Within a learned potential, harmonic, on a structure that the potential relaxed and DFT didn't, sodium zinc orthophosphate (NaZnPO₄) (space group Cmcm) is found to have a first phononic band gap edge ratio from a machine-learned interatomic potential (upper/lower, 1 when there is no gap) of 1.02, a vibrational zero-point energy calculated with a machine learning force field of 83.3 meV atom⁻¹ and a MLIP vibrational entropy S_vib at 298 K of 128.1 J/(mol K).

Within PET-MAD, harmonic (on a structure that the potential relaxed and DFT didn't), LaPdIn2 (space group Cmcm) (element: La) is found to have a first phononic band gap edge ratio from a machine-learned interatomic potential (upper/lower, 1 when there is no gap) of 1, a vibrational zero-point energy calculated with a machine learning force field of 18.1 meV atom⁻¹, a MLIP vibrational entropy S_vib at 298 K of 182.4 J/(mol K), a harmonic heat capacity at 298 K by a learned potential of 97.6 J/(mol K), a centroid of the La partial VDOS from a machine-learned force field (MLFF) of 92 cm-1 and a √⟨u²⟩ per Cartesian direction for La at T = 298 K (machine-learned force field) of 0.102 Å.

CuAs₂Cl (space group R3m) was studied in a learned potential, harmonic, on a structure that the potential relaxed and DFT didn't, where its first phononic band gap edge ratio from a machine-learned interatomic potential (upper/lower, 1 when there is no gap) equals 1.08, its vibrational zero-point energy calculated with a machine learning force field equals 30.4 meV atom⁻¹ and its MLIP vibrational entropy S_vib at 298 K equals 143.2 J/(mol K).

Rh₃Sn (space group Pm-3m) was studied in PET-MAD, harmonic, on a structure that the potential relaxed and DFT didn't, where its first phononic band gap edge ratio from a machine-learned interatomic potential (upper/lower, 1 when there is no gap) equals 1, its vibrational zero-point energy calculated with a machine learning force field equals 27.0 meV atom⁻¹ and its MLIP vibrational entropy S_vib at 298 K equals 144.0 J/(mol K).

Within a learned potential, harmonic, on a structure that the potential relaxed and DFT didn't, LaIO4 (space group Cc) is found to have a first phononic band gap edge ratio from a machine-learned interatomic potential (upper/lower, 1 when there is no gap) of 1.01, a vibrational zero-point energy calculated with a machine learning force field of 60.3 meV atom⁻¹ and a MLIP vibrational entropy S_vib at 298 K of 140.4 J/(mol K).

Within a learned potential, harmonic, on a structure that the potential relaxed and DFT didn't, Rb2GeBr6 (space group Fm-3m) is found to have a first phononic band gap edge ratio from a machine-learned interatomic potential (upper/lower, 1 when there is no gap) of 1.29, a vibrational zero-point energy calculated with a machine learning force field of 19.6 meV atom⁻¹ and a MLIP vibrational entropy S_vib at 298 K of 423.0 J/(mol K).

Within a learned potential, harmonic, on a structure that the potential relaxed and DFT didn't, lanthanum polyphosphate (LaP₃O₉) (space group P2₁/c) is found to have a first phononic band gap edge ratio from a machine-learned interatomic potential (upper/lower, 1 when there is no gap) of 1.06, a vibrational zero-point energy calculated with a machine learning force field of 98.3 meV atom⁻¹ and a MLIP vibrational entropy S_vib at 298 K of 224 J/(mol K).

Ta₅Ni₂Ge₃ (space group P2₁/m) was studied in PET-MAD, harmonic (on a structure that the potential relaxed and DFT didn't), where its first phononic band gap edge ratio from a machine-learned interatomic potential (upper/lower, 1 when there is no gap) equals 1.06, its vibrational zero-point energy calculated with a machine learning force field equals 31.1 meV atom⁻¹, its MLIP vibrational entropy S_vib at 298 K equals 334 J/(mol K) and its harmonic heat capacity at 298 K by a learned potential equals 234 J/(mol K).

Within PET-MAD, harmonic (on a structure that the potential relaxed and DFT didn't), LaPt5 (space group P6/mmm) (element: La) is found to have a first phononic band gap edge ratio from a machine-learned interatomic potential (upper/lower, 1 when there is no gap) of 1, a vibrational zero-point energy calculated with a machine learning force field of 19.9 meV atom⁻¹, a MLIP vibrational entropy S_vib at 298 K of 267.6 J/(mol K), a harmonic heat capacity at 298 K by a learned potential of 145.8 J/(mol K), a centroid of the La partial VDOS from a machine-learned force field (MLFF) of 93 cm-1 and a √⟨u²⟩ per Cartesian direction for La at T = 298 K (machine-learned force field) of 0.094 Å.

BaSnSbH (space group R3m) (element: Ba) was studied in a learned potential, harmonic, on a structure that the potential relaxed and DFT didn't, where its first phononic band gap edge ratio from a machine-learned interatomic potential (upper/lower, 1 when there is no gap) equals 1.22, its vibrational zero-point energy calculated with a machine learning force field equals 46.5 meV atom⁻¹, its MLIP vibrational entropy S_vib at 298 K equals 142.4 J/(mol K), its centroid of the Ba partial VDOS from a machine-learned force field (MLFF) equals 86 cm-1 and its √⟨u²⟩ per Cartesian direction for Ba at T = 298 K (machine-learned force field) equals 0.104 Å.

Li₆ZnTe₄ (space group P6₃mc) was studied in a learned potential, harmonic, on a structure that the potential relaxed and DFT didn't, where its first phononic band gap edge ratio from a machine-learned interatomic potential (upper/lower, 1 when there is no gap) equals 1.31, its vibrational zero-point energy calculated with a machine learning force field equals 33.0 meV atom⁻¹ and its MLIP vibrational entropy S_vib at 298 K equals 390 J/(mol K).

Within PET-MAD, harmonic (on a structure that the potential relaxed and DFT didn't), Sr3O(OH)4 (space group R-3m) is found to have a first phononic band gap edge ratio from a machine-learned interatomic potential (upper/lower, 1 when there is no gap) of 5.02, a vibrational zero-point energy calculated with a machine learning force field of 125.9 meV atom⁻¹, a MLIP vibrational entropy S_vib at 298 K of 262 J/(mol K) and a harmonic heat capacity at 298 K by a learned potential of 222 J/(mol K).

Within a learned potential, harmonic, on a structure that the potential relaxed and DFT didn't, Heusler Ni₂MnGe is found to have a first phononic band gap edge ratio from a machine-learned interatomic potential (upper/lower, 1 when there is no gap) of 1.11, a vibrational zero-point energy calculated with a machine learning force field of 31.3 meV atom⁻¹ and a MLIP vibrational entropy S_vib at 298 K of 133.6 J/(mol K).

BaCd₂P₂ (space group P-3m1) was studied in a learned potential, harmonic, on a structure that the potential relaxed and DFT didn't, where its first phononic band gap edge ratio from a machine-learned interatomic potential (upper/lower, 1 when there is no gap) equals 1.38, its vibrational zero-point energy calculated with a machine learning force field equals 28.8 meV atom⁻¹ and its MLIP vibrational entropy S_vib at 298 K equals 185.0 J/(mol K).

SrPd₂As₂ (space group P4/mmm) was studied in PET-MAD, harmonic (on a structure that the potential relaxed and DFT didn't), where its first phononic band gap edge ratio from a machine-learned interatomic potential (upper/lower, 1 when there is no gap) equals 1, its vibrational zero-point energy calculated with a machine learning force field equals 21.8 meV atom⁻¹, its MLIP vibrational entropy S_vib at 298 K equals 211.0 J/(mol K) and its harmonic heat capacity at 298 K by a learned potential equals 121.0 J/(mol K). Experimentally, SrPd2As2 (I4/mmm) has a heat capacity of 124 J/(mol K) (300 K, relaxation calorimetry).

Within PET-OMAD, harmonic (on a structure that the potential relaxed and DFT didn't), A15 Mo₃Ir is found to have a first phononic band gap edge ratio from a machine-learned interatomic potential (upper/lower, 1 when there is no gap) of 1, a vibrational zero-point energy calculated with a machine learning force field of 28.1 meV atom⁻¹, a MLIP vibrational entropy S_vib at 298 K of 142.4 J/(mol K) and a harmonic heat capacity at 298 K by a learned potential of 94.8 J/(mol K).